First-principles data

Task: estimate the r²SCAN+rVV10 and r²SCAN result for AsOF (Cc).
Answer: frequency of the strongest Raman-active phonon 480 cm-1, integrated intensity of the strongest Raman line as a percentage of the total 38, Raman scattering efficiency of the most intense mode 210 ×10⁻⁹ per cm per sr, spectrally integrated Raman efficiency (all bands) 560 ×10⁻⁹ per cm per sr and ⟨ε∞⟩ 2.97

Task: estimate the r2SCAN meta-GGA result for In2CS (P-4m2).
Answer: mass per unit volume 5.469 g/cc, average nearest-neighbor distance ⟨dNN⟩ 2.300 Å, a-axis length 3.830 Å, cell parameter along the c axis 5.664 Å and avg. NN distance at the In site (2 neighbors) 2.204 Å

Q: What does r²SCAN+rVV10 give for monoclinic Ba3 Bi4 Pt2 (C2/m)?
A: The ε″ (interband, 0.5 eV) is 18, the ε″ (interband, 0.75 eV) is 12, the ε″ (interband, 1 eV) is 18, the ε″ (interband, 1.25 eV) is 20, the ε″ (interband, 1.5 eV) is 18 and the ε″ (interband, 2 eV) is 17.

Task: estimate the r2SCAN meta-GGA result for the (100) surface of BiGaO3 (Pcca) (ending in half a plane of O over O and BiGa).
Answer: mean of the two principal surface stresses (tension positive) 0.2 N/m

Q: What does r²SCAN with HSE06 band edges give for a selenium dopant on a bromine site (Se_{Br}) in orthorhombic Br3 Cu3 P4 S3 (Pnma) (8d site (0.2, 0.05, 0.84)) (remark: further charges may be stable)?
A: The ZPL position for electron capture by a center of charge 0 is 1.40 eV, the E_rel (e⁻ capture at q = 0) is 0.21 eV, the ⟨ħω⟩ (e⁻ capture, initial q = 0) is 27 meV, the HR factor S, lower limit (e⁻ capture, charge state 0) is 7.8, the classical barrier for electron capture by multiphonon emission at a center of charge 0 is 1.67 eV and the luminescence peak if a centre of charge 0 captures an electron radiatively is 1.19 eV.

Task: estimate the r2SCAN meta-GGA result for monoclinic C3 W2 Yb2 (C2/m).
Answer: magnetic moment 0.10 μB/atom

Task: estimate the r2SCAN meta-GGA result for hexagonal Sc1 Ti1 Zr1 (P-6m2).
Answer: principal component of the electric field gradient at the scandium site -0.54 ×10²¹ V/m², η of the EFG at Sc 0.00, magnitude of the Sc quadrupole coupling constant 2.86 MHz, maximum scandium nuclear quadrupole resonance (NQR) frequency 0.613 MHz, principal component of the electric field gradient at the zirconium site -5.69 ×10²¹ V/m² and η of the EFG at Zr 0.00

Task: estimate the r2SCAN meta-GGA result for tetragonal Co1 Rh1 (P4/mmm).
Answer: NN Co–Rh separation 2.60 Å

Task: estimate the r2SCAN meta-GGA result for orthorhombic Ba1 Ge3 Ir1 (Cmmm).
Answer: E_form -0.41 eV per atom

Q: What does r2SCAN meta-GGA give for orthorhombic GdF3?
A: The Curie temperature TC is 0.98 K, the mean-field ordering temperature is 1.5 K, the Weiss constant θ is 1.5 K, the energy span of the magnon dispersion is 0.19 meV, the quadratic spin-wave dispersion coefficient is 0.23 meV Å² and the exchange stiffness is 0.01 pJ/m.
In experiments on it, the Curie temperature is 1.25 K (β-YF3 type).

Task: estimate the HSE06 hybrid DFT result for rhombohedral Li1 O6 Pb2 Ti1 (R3) (uniaxial [1-100] strain of -3%).
Answer: density of states N(E) averaged over approximately EF ± 0.2 eV 0.185 states/eV per atom

Q: What does r²SCAN+U give for tetragonal Mo1 Ni2 O5 (I4_1/amd)?
A: The volume is 12.7 Å³/atom.

Q: What does r²SCAN+D3 give for ulexite (NaCaB5O6(OH)6·5H2O)?
A: The aggregate shear modulus is 19.7 GPa, the isotropic modulus of elasticity E is 51.3 GPa, the ν (polycrystalline) is 0.301, the c11 is 87.6 GPa, the c12 is 21.4 GPa and the c13 is 23.4 GPa.

Task: estimate the PET-OMat-S (machine-learned potential) result for monoclinic Au1 Ir3 Ni1 (P2/m) (superlattice, 1/1 stacking).
Answer: B0 245 GPa

Task: estimate the HSE06 hybrid DFT result for O on Sb's site in SrLaSbTe (R3m).
Answer: (+/0) defect level above the top of the valence band 0.90 eV and donor ionization energy (+/0) 0.01 eV

Task: estimate the HSE06 hybrid DFT result for tetragonal Se1 Sn1 (I4/m).
Answer: calculated band gap 1.30 eV
As measured, Se1 Sn1 (orthorhombic GeS type, Pnma) has a band gap of 0.9 eV.

Q: What does a fit to the RPA's screening (on r²SCAN's bands) give for monoclinic Cd2 Hg1 O3 (C2/m)?
A: The screening parameter is 1.38 Å⁻¹.

Task: estimate the r²SCAN+rVV10 result for Ge3SbSe6 (P21/m).
Answer: Ge 4s partial density of states at the Fermi level per eV per Ge atom 0.13, Ge 4p partial density of states at the Fermi level per eV per Ge atom 0.042, Sb 5s partial density of states at the Fermi level per eV per Sb atom 0.019, Sb 5p partial density of states at the Fermi level per eV per Sb atom 0.090 and Se 4p partial density of states at the Fermi level per eV per Se atom 0.19

Task: estimate the r2SCAN meta-GGA result for the (0001) surface of LaMg4Cu (P-62m) (ending in 3 Mg over LaMgCu and, on the other side, ending in LaMgCu over 3 Mg).
Answer: mean specific surface energy 0.93 J m⁻² and average tensile surface stress (τ11 + τ22)/2 0.4 N/m

Q: What does r²SCAN+rVV10 give for tetragonal S4 Sb3 (P4/mmm)?
A: The E_form is -0.02 eV per atom.

Q: What does r2SCAN meta-GGA give for a (11-20)-oriented surface of hexagonal Al1 Ga1 N2 Ti4 (P-6m2) (5.9 Å thin film)?
A: The density of states N(E) averaged over approximately EF ± 0.2 eV is 0.609 states/eV per atom.

Q: What does HSE06 hybrid DFT give for tetragonal Pd2 Pt1 Zr1 (P4/mmm)?
A: The lowest zone-centre optic mode frequency (negative when imaginary) is 125.6 cm-1.

Task: estimate the r2SCAN meta-GGA result for tetragonal Mn3 Pt12 Ti1 (P4/mmm).
Answer: N(EF) with SOC 0.73 per eV per atom and atomization energy per atom with SOC 5.36 eV per atom

Task: estimate the Boltzmann equation in r²SCAN result for Sr3CaO4 (Pm-3m) (temperature: 300).
Answer: mean relative phonon linewidth at 300 K (BTE, r2SCAN) 19.80 %